Computed values

Na3Pb2PaSe6 (No. 12) by r2SCAN+rVV10 shifted to the HSE06 gap => refractive index at long wavelengths 2.62, electronic permittivity 6.86, refractive index at 589 nm 2.86, birefringence at long wavelengths 0.245, birefringence at 589 nm 0.352, onset of direct absorption at 1 per μm 2.66 eV
Nb2RuCu3 (No. 194) by PBEsol => bulk modulus 208 GPa
La2Ir4GeP3 (No. 115) by r2SCAN => field gradient Vzz (La) -3.60 ×10²¹ V/m², field gradient's asymmetry (La) 0.77, quadrupole coupling size (La) 17.9 MHz, highest NQR line (La) 3.60 MHz, field gradient Vzz (Ge) -8.24 ×10²¹ V/m², field gradient's asymmetry (Ge) 0.00
alpha-Sr2V2O7 by r2SCAN => volume 14.5 Å³ per atom [experiment: Sr2V2O7 (P41): volume 14.50 Å³/atom (diffraction)]
Cu2AsPO7 (No. 8) by HSE06 => sizes of the largest moments within atomic spheres (Cu) 0.79 μB
LiMgHgSb (No. 216) by r2SCAN => formation energy -0.40 eV per atom
HfZr2NbN4 (R3m), (11-20) surface, 4.8 Å film by TM => density of states within about 0.2 eV of the Fermi level 0.529 states/eV per atom
zinc telluride (110) deposited on magnesium stannide (111) by r2SCAN+rVV10 => work of separation 0.46 J/m², shortest distance across 2.74 Å, interface dipole 1.09 eV
Sc4NiIr2Zn (No. 166) by r2SCAN => nearest neighbours (Sc–Ni) 2.73 Å, nearest neighbours (Sc–Ir) 2.75 Å, nearest neighbours (Sc–Zn) 2.81 Å
SnSiSe4 (No. 112) by r2SCAN and r2SCAN+rVV10 => electronic permittivity 6.91, ionic permittivity 3.03, refractive index 2.63, birefringence 0.036, reflectance below the gap 0.202, electronic polarisability 26.4 Å³ per formula unit
Ru3IrO8 (No. 71), 99Ru Mössbauer resonance by r2SCAN => mean isomer shift against Ru metal -0.26 mm/s
In2Zr2Se3S3 (No. 6) by r2SCAN => density of states within about 0.2 eV of the Fermi level 0.506 states/eV per atom, shear modulus (Hill average) 18.45 GPa, Young's modulus (Hill average) 44.74 GPa, Poisson's ratio (Hill average) 0.213, longitudinal speed of sound in a polycrystal 3.174 km/s, transverse speed of sound in a polycrystal 1.917 km/s
Hf2Pt3Ag (No. 99) by r2SCAN => absorption of a small sphere in water (400 to 700 nm) 9.2 μm²/μm³, absorption of a small sphere in water (700 to 1350 nm) 8.7 μm²/μm³
Li2SiTeO6 (No. 146) by RPA@r2SCAN => formation energy -2.10 eV per atom
CaNbF6 (C2/m) by HSE06 => sizes of the largest moments within atomic spheres (Nb) 0.50 μB
Y3TiN4 (No. 65), lattice fixed to that of Y3ZrN4 by r2SCAN+rVV10 => density of states within about 0.2 eV of the Fermi level 0.225 states/eV per atom